Calculated properties

Crystal, Space group, Case, Theory, Remark, Result, experiment
Hg2SnF6, P-1, -, HSE, -, computed electronic band gap 3.39 eV, -
HgAg2SiTe4, "I-42m, tetragonal", -, PET-OMat-S (machine-learned potential), -, heat of formation -0.12 eV per atom, -
Sn2RhNiLa, "P4/nmm, tetragonal", "neutral vacant Ni site (VNi), supercell size: 30 atoms", GGA-PBEsol, -, N(E) within ~0.4 eV of E_F 0.588 states/eV per atom, -
MnCa2I6, "R-3, rhombohedral", -, r²SCAN+U+rVV10, -, energy above the convex hull 10 meV per atom; ρ 4.34 g/cm³; formation energy with SOC -1.486 eV per atom, -
Gd2Ti3Ge4, Pnma, -, r²SCAN, -, 5d-projected electron count per Gd site in the occupied bands 2.3; band center ε_5d − E_F of occupied Gd states -2.48 eV; 4f-projected electron count per Gd site in the occupied bands 7.0; band center ε_4f − E_F of occupied Gd states -4.98 eV; 3d-projected electron count per Ti site in the occupied bands 2.9; band center ε_3d − E_F of occupied Ti states -1.55 eV, -
NiC2N4H2, "Pnnm, orthorhombic", -, r²SCAN, -, ⟨q_Bader⟩(Ni) 1.27 e; ⟨q_Bader⟩(C) 1.72 e; ⟨q_Bader⟩(N) -1.40 e; ⟨q_Bader⟩(H) 0.44 e, -
UOSe, "P4/nmm, tetragonal", -, rMS-RPBEl, doubtful, N(E) within ~0.4 eV of E_F 1.686 states/eV per atom; spin polarization near the Fermi level 97.26 %, -
(100)-oriented InLa3O3 surface, "C2/m, monoclinic", O termination above O and La, r²SCAN, -, outward relaxation of surface O atoms relative to the slab center 0.04 Å, -
Heusler Ru2TaGa, Fm-3m, (331) surface, r²SCAN, -, electron work function 4.47 eV, -
WFeSi, Pnma, -, r²SCAN, -, ρ 11.53 g/cm³; E_compound − E_competing phases 94 meV per atom; cohesive energy E_c 5.93 eV per atom; Fermi-level density of states 0.68 per eV per atom, -
Ca2HfSnN4, P2/m, -, r²SCAN, -, vibrational contribution to the free energy at 50 K 60 meV per atom; vibrational contribution to the free energy at 100 K 59 meV per atom; vibrational contribution to the free energy at 200 K 50 meV per atom; vibrational contribution to the free energy at 298 K 33 meV per atom; vibrational contribution to the free energy at 600 K -57 meV per atom; vibrational contribution to the free energy at 1000 K -232 meV per atom, -
HfNbCAl, "P63mc, hexagonal", -, MACE-MPA-0 (machine-learned potential), without LO-TO splitting, highest optical phonon frequency at Γ 515 cm^-1, -
YBaSe2F, "P4/mmm, tetragonal", negative charge carriers (e⁻), r²SCAN with spin–orbit coupling, -, maximum power factor per unit relaxation time (PF/τ) at 300 K 3.6 ×10¹⁰ W/(m K² s); maximum power factor per unit relaxation time (PF/τ) at 600 K 12 ×10¹⁰ W/(m K² s); maximum power factor per unit relaxation time (PF/τ) at 900 K 25 ×10¹⁰ W/(m K² s), -
NbRuCo2, P4/mmm, on the lattice of VRuCo2, HSE12s, doubtful, min. optical phonon freq. at Γ (imag. as negative) 230.1 cm^-1, -
Ta3HfCN3, "Pm-3m, cubic", -, PET-OMAD-S (machine-learned potential), -, longitudinal sound speed in the polycrystalline material 5.823 km/s; aggregate shear-wave velocity V_S 3.185 km/s; Debye temperature from elastic wave velocities 478.9 K, -
ceria (CeO2), "Fm-3m, cubic", sheared by +1.5% between the [001] and [110] axes, r²SCAN+D3(BJ), without LO-TO splitting, highest optical phonon frequency at Γ 441 cm^-1, "unstrained CeO2 (cubic fluorite, Fm-3m): highest zone-centre phonon = 462 cm⁻¹ (powder, Raman spectroscopy)"
ZrCuKS3, "Cmcm, orthorhombic", -, r²SCAN with spin–orbit coupling, "The undoped crystal's own electrons and holes change the coefficient by 10 μV/K or more up to 10¹⁹ per cm³ at 900 K, and the second set's often at heavier doping and lower temperature too. Those values hang on the gap, and on giving electrons and holes the same relaxation time. r2SCAN usually makes a gap too narrow. HSE06 gives these bands a gap of 1.49 eV", "Seebeck coefficient S (undoped, DOS scattering, 600 K) 443 μV K⁻¹; Seebeck coefficient S (undoped, DOS scattering, 900 K) 259 μV K⁻¹", -
TiCu3Zn, Cmcm, -, linear response in r²SCAN, -, electron-phonon mass enhancement parameter λ at the r2SCAN level 0.18, -
Mg3Ag2In, P4/mmm, -, r²SCAN, -, small-sphere absorption in water over the 400–700 nm range 9.3 μm²/μm³; small-sphere absorption in water over the 700–1350 nm range 1.7 μm²/μm³, -
C18H38FeN14Ni, "P-1, triclinic", -, r²SCAN+rVV10, -, computed electronic band gap 2.99 eV, -
Al2CaBa2As4, "C2/m, monoclinic", "vacant As site (VAs), 4i site at (0.47, 0, 0.25)", HSE, further charges may be stable, (0/+) charge transition level above the VBM 0.82 eV; (0/+) charge transition level below the CBM 0.01 eV, -
MnCa2B10, "Pbam, orthorhombic", -, r²SCAN, -, electric field gradient V_zz at Ca 0.78 ×10²¹ V/m²; EFG asymmetry parameter η at the Ca site 0.78; abs(C_Q) for Ca 0.767 MHz; maximum calcium nuclear quadrupole resonance (NQR) frequency 0.154 MHz; electric field gradient V_zz at Mn -7.96 ×10²¹ V/m²; EFG asymmetry parameter η at the Mn site 0.28, -
Sn3CdPb2S6, "C2/m, monoclinic", -, HSE, -, computed electronic band gap 0.90 eV, -
I4/mmm RbAgO(110) on I41/amd YPO4(100), -, -, r²SCAN+rVV10, -, interface separation energy 0.527 J/m²; closest atomic contact across the interface 2.66 Å; potential step due to the interface dipole -2.49 eV, -
ordered Sn0.75Ge0.25O2, "Immm, orthorhombic", -, r²SCAN, -, mean on-site force constant Φ_ii of Sn 442 N/m; mean on-site force constant Φ_ii of Ge 343 N/m; mean on-site force constant Φ_ii of O 252 N/m, -
ordered ScSe0.25S0.75, "Cmmm, orthorhombic", -, r²SCAN, -, bulk resistivity at room temperature 43.0 μΩ-cm, -
Al3Zn8Ca3, "Immm, orthorhombic", -, r²SCAN, -, bulk modulus B_0 65 GPa, -
Pd4RuTa, "F-43m, cubic", -, PBEsol+SOC, -, net magnetization 0.15 μB per atom, -
atacamite Cu2O3H3Cl, -, -, r²SCAN, -, mean atomic volume 10.4 Å³ per atom, volume = 10.48 Å³/atom (diffraction)
Zr6ON, "R32, rhombohedral", -, r²SCAN, -, "temperature coefficient of resistivity at 300 K 0.38 % per K; resistivity ρ at T = 77 K 21 μΩ-cm; lowest 8 nm nanowire resistivity among the three axes at 300 K 180 μΩ-cm; current-weighted MFP at 300 K 2.1 nm; transport relaxation time τ_tr (Drude model, 300 K) 8.3 fs; electronic thermal conductivity κ_e at 300 K estimated using the Wiedemann-Franz law 4.8 W m⁻¹ K⁻¹", -
Sc on top of a-SiO2, -, -, r²SCAN with HSE06 band edges, a learned potential made the glass; doubtful, E_F − E_v at the interface 5.93 eV, -
Mg2Ga2Al3, C2/m, -, r²SCAN, -, unscreened Drude plasma frequency ħω_p 6.60 eV; lowest principal unscreened plasma frequency 5.50 eV; lowest-energy plasmon 14.13 eV; −Re(ε)/Im(ε) at a wavelength of 633 nm 0.33; absorptance averaged over the solar spectrum in the opaque limit 26 %; light transmittance τ_v of a 10 nm layer 8 %, -